Calculated properties

r2SCAN+rVV10 predicts that gamma-In2Se3 has a mean atomic volume of 29 Å³ per atom. Experiment gives it a volume of 28.22 Å³/atom (diffraction).

r2SCAN gives Na15Sn4 (space group I-43d, #220) a position of the reflectivity dip of 460 nm and a reflectance R(λ_dip) of 45 %.

optB88-vdW predicts that Ba3GeS5 (space group Pnma, #62) has a lattice parameter a of 12.025 angstrom, a lattice parameter b of 9.589 angstrom and a cell length c of 8.643 angstrom. In experiments on it, a = 12.053, b = 9.55, c = 8.598 Å (296 K, diffraction, on the paper's own axes).

r2SCAN+rVV10 shifted to the HSE06 gap predicts that AgSCl5 (space group Imma) has a computed offset of the absorption onset above the band gap of 0.21 eV, a direct absorption onset at α = 10 μm⁻¹ of 2.43 eV, an α_dir(589 nm) of 1.7 per μm and an ideal solar cell efficiency for a 0.5 μm thick absorber with direct absorption only of 19.1 %.